Simulation summary

| Formula | Space group | Functional | Result | experiment |
|---|---|---|---|---|
| HfSi2 (101)–Ag (111) interface | - | r2SCAN+rVV10 | work of separation 2.08 J m⁻²; effective work of adhesion min(W_sep, 2γ_metal) 2.08 J m⁻²; equilibrium contact angle 47 degrees; equilibrium interfacial distance d_0 1.93 Å | - |
| Cs6AlAs3 | P21/m | r2SCAN+rVV10 | average volume per atom 37.5 Å^3/atom | - |
| mercury chromium protactinium oxide (Hg2CrPaO6) | #148 | r2SCAN+U | energy offset ΔE to the next same-spin valence band 0.20 eV | - |
| manganese bromide (MnBr2) | #166 | HSE | calculated lowest direct bandgap 4.29 eV | MnBr2 (P-3m1): band gap 4.4 eV (film, 1 layer, 1.7 K, scanning tunnelling spectroscopy) |